DFT results

[DFT-PBEsol] SC16 gallium(III) arsenide: polycrystalline longitudinal sound velocity = 4.692 km/s, transverse sound velocity v_t of the polycrystalline aggregate = 2.765 km/s, Debye temperature from elastic constants = 331.7 K; vs observed: GaAs (F-43m): longitudinal speed of sound 5.2 km/s (293 K), transverse speed of sound 3.35 km/s (300 K), Debye temperature 350 K
[HSEsol] Ca3SiO [Imma, No. 74], uniaxial strain ε = -2% along [100]: theoretical lowest direct bandgap = 0.492 eV; vs observed: unstrained Ca3SiO (Imma): band gap 0.87 eV (powder, diffuse reflectance)
[DFT-r2SCAN] ErMoO4F [P2_1/c, No. 14]: C44 = 40.5 GPa, C55 = 44.2 GPa, C66 = 42.5 GPa, C15 = -2.2 GPa, C25 = 4.2 GPa, C35 = -11.9 GPa
[r²SCAN with HSE06 band edges] Sr3GeO5 [P4/ncc, No. 130], As on the Ge site (As(Ge)), at the defect's most favorable μ limit: E_f(q = +1, E_F = E_VBM) = -2.21 eV, E_f(q = -1, E_F = E_VBM) = 4.11 eV
[r²SCAN+rVV10 shifted to the HSE06 gap] alpha-Cs3Sb2Cl9 [P-3m1]: RI (long-wavelength limit) = 1.99, electronic dielectric constant = 3.98, refractive index at a wavelength of 589 nm = 2.12, Δn (long-wavelength limit) = 0.001, optical birefringence at 589 nm = 0.012, constringence = 8.6
[DFT-r2SCAN] ScAgZn11 [C2/m, No. 12]: 3d orbital population per Sc atom (occupied states) = 2.3, band center ε_3d − E_F of occupied Sc states = -1.42 eV, 4d orbital population per Ag atom (occupied states) = 9.8, band center ε_4d − E_F of occupied Ag states = -5.79 eV, 3d orbital population per Zn atom (occupied states) = 10, band center ε_3d − E_F of occupied Zn states = -7.75 eV
[r²SCAN+rVV10] CsGdSiS4 [P212121]: C11 = 52.1 GPa, C12 = 15.6 GPa, C13 = 11.6 GPa, C22 = 69.9 GPa, C23 = 11.6 GPa, C33 = 50.3 GPa
[r²SCAN+rVV10] PbAl6P6Se2S24 [P1, No. 1]: volume per atom = 24.9 Å³ per atom
[DFT-HSE06] Li2Tl2ThS4 [C2/m, No. 12]: theoretical energy band gap = 2.63 eV
[DFT-r2SCAN] Ir5Bi [P-1, No. 2]: magnetic moment = 0.00 μ_B/atom
[r²SCAN with HSE06 band edges] Ca2LaNbO6 [Pc], Zr on La's site (remark: further charges may be stable): 0–0 transition energy for hole capture starting from charge state 0 = 4.16 eV, lattice relaxation energy for hole capture by the 0 charge state = 0.97 eV, ⟨ħω⟩ (h⁺ capture, initial q = 0) = 71 meV, lower limit of the Huang-Rhys parameter for hole capture at q = 0 = 13.7, classical barrier for nonradiative hole capture in charge state 0 = 2.61 eV, PL peak position for radiative hole capture by the 0 charge state = 3.19 eV
[r²SCAN+rVV10] Nb3Te5 [P1, No. 1]: partial DOS of Nb 4d states at E_F per eV and Nb atom = 0.62, partial DOS of Te 5s states at E_F per eV and Te atom = 0.007, partial DOS of Te 5p states at E_F per eV and Te atom = 0.10
[DFT-HSE06] Sr2CaGa2As4 [C2/m, No. 12]: theoretical lowest direct bandgap = 0.454 eV
[r²SCAN+rVV10 shifted to the HSE06 gap] Cs4ZnP2 [R-3m, No. 166]: RI (long-wavelength limit) = 2.26, electronic dielectric constant = 5.10, refractive index at a wavelength of 589 nm = 2.66, Δn (long-wavelength limit) = 0.271, optical birefringence at 589 nm = 0.463, direct absorption onset at α = 1 μm⁻¹ = 2.23 eV
[DFT-r2SCAN] TaRh2Cu [Fm-3m, No. 225]: partial DOS of Ta 5d states at E_F per eV and Ta atom = 0.33, partial DOS of Rh 4d states at E_F per eV and Rh atom = 0.20, partial DOS of Cu 3d states at E_F per eV and Cu atom = 0.038
[DFT-r2SCAN] In5S5Br [Pmn2_1, No. 31]: shear elastic modulus = 19.0 GPa, Young's modulus E = 48.7 GPa, lateral contraction ratio ν = 0.28, density ρ = 4.94 g/cc, incompressibility K = 35.3 GPa, elastic anisotropy index Aᵁ = 0.73
[DFT-r2SCAN] Pd4Cu5Ag [P4/mmm]: unscreened Drude ħω_p = 5.84 eV, minimum unscreened ħω_p over polarizations = 5.72 eV, −Re(ε)/Im(ε) at a wavelength of 633 nm = 0.49, solar absorptance α_s (opaque) = 34 %, luminous transmittance of a 10 nm thick film = 27 %, spectral extent of optical hyperbolicity = 0.00 eV
[DFT-r2SCAN] ordered Sc0.25Al0.75N [Cm, No. 8]: electron density-of-states effective mass = 0.34 mₑ, effective density of states at the conduction band edge at room temperature = 4.9e+18 cm^-3, energy difference between the first and second conduction bands = 0.61 eV, hole effective mass m_p* = 4.0 mₑ, hole density-of-states effective mass = 7.8 mₑ, valence band effective density of states N_v at room temperature = 5.5e+20 cm^-3
[r²SCAN+rVV10] technetium(IV) chloride [Pbca, No. 61]: volume per atom = 24.3 Å³ per atom; vs observed: volume 24.69 Å³/atom (diffraction)
[DFT-PBEsol] In2Al3P3As2 [R3m] (remark: without LO-TO splitting): ω_max(Γ) = 439 1/cm
[DFT-HSE06] AgZnF3 [R-3c]: theoretical energy band gap = 3.74 eV
[rVV10] U4ReOsAl6 [P-3m1, No. 164], (10-10) surface plane, thickness t = 9.0 Å: density of states within about 0.2 eV of the Fermi energy = 1.483 states/eV per atom, spin polarization near E_F = 15.49 %, max. atomic spin moment m_s = 1.058 μB
[r²SCAN+rVV10] C10H12FeN6O2PdS4 [P-1, No. 2]: mean Fe Bader volume = 8.7 Å³, mean Pd Bader volume = 20.3 Å³, mean C Bader volume = 9.9 Å³, mean O Bader volume = 14.9 Å³, mean N Bader volume = 17.2 Å³, mean H Bader volume = 5.8 Å³
[DFT-r2SCAN] AgGaGeO4 [I-4, No. 82]: distance to the convex hull = 67 meV/atom, crystal binding energy relative to isolated atoms = 4.52 eV per atom, density ρ = 5.06 g/cc
[DFT-r2SCAN] CuMnGaS3 [Cm]: distance to the convex hull = 23 meV/atom, crystal binding energy relative to isolated atoms = 3.96 eV per atom, density ρ = 4.03 g/cc
[r²SCAN+U] Sr2CrWO6 [P2_1/c, No. 14]: mean Sr Bader volume = 15.5 Å³, mean Cr Bader volume = 7.5 Å³, mean W Bader volume = 9.3 Å³, mean O Bader volume = 12.3 Å³
[DFT-r2SCAN] Sc5Mg2Ni2Pd [P4/mbm, No. 127]: unscreened Drude ħω_p = 2.70 eV, minimum unscreened ħω_p over polarizations = 2.16 eV, lowest plasmon energy ħω_pl = 12.14 eV, −Re(ε)/Im(ε) at a wavelength of 633 nm = 0.39, solar absorptance α_s (opaque) = 40 %, luminous transmittance of a 10 nm thick film = 32 %
[DFT-HSE06] Fr3(B12H12)I [R-3m, No. 166]: theoretical energy band gap = 5.28 eV
[DFT-r2SCAN] La4NiSn2 [P21/m]: DOS at the Fermi level = 0.60 per eV per atom
[r²SCAN with HSE06 band edges] CsMgH3 [R-3m], interstitial Cu, in equilibrium with the phases into which the crystal would decompose: E_f(q = +3, E_F = E_VBM) = -1.60 eV, E_f(q = +2, E_F = E_VBM) = -1.05 eV, E_f(q = +1, E_F = E_VBM) = -0.77 eV, E_f(q = 0, E_F = E_VBM) = 2.69 eV, E_f(q = -1, E_F = E_VBM) = 6.47 eV
[DFT-r2SCAN] Mg2Sc3N4 [R-3m, No. 166]: density ρ = 3.47 g/cc, energy relative to the most stable decomposition products = 60 meV/atom, crystal binding energy relative to isolated atoms = 5.50 eV per atom, DOS at E_F = 0.07 per eV per atom
[r²SCAN+rVV10 with HSE06 band edges] ordered W0.25Mo0.75Se2 [P-6m2, No. 187], Mo vacancy defect (Vac(Mo)), Wyckoff position 2h (1/3, 2/3, 0.25) (remark: further charges may be stable): (0/-) level relative to the valence band maximum = 0.40 eV, (0/-) level's depth below the conduction band minimum = 0.98 eV, (-/2-) level relative to the valence band maximum = 0.92 eV, (-/2-) level's depth below the conduction band minimum = 0.46 eV